Pb₅Ta₄O₁₅ (C2) by HSE06 => volume 13.9 Å³/atom
MgZnO2 (P4/mmm) by rigid-ion Morse (force field) => volume 9.3 Å³/atom
RbO₃I (R3m) by SevenNet-0 (machine-learned potential) => volume 20.0 Å³/atom; vs measured: RbO3I (Pm-3m): volume = 18.47 Å³/atom (diffraction)
rutile SnO₂, started as Pnnm by PBEsol => volume 12.2 Å³/atom; vs measured: volume = 11.91 Å³/atom (diffraction)